Experimental results

CaI2O6 (P21/c, Z = 4, diffraction) by measurement -> unit cell volume 563.7 Å³, or 15.66 Å³ per atom
CsYbS2 (R-3m, hexagonal axes, 12 atoms per cell) by measurement -> unit cell volume 335 Å³, or 27.92 Å³ per atom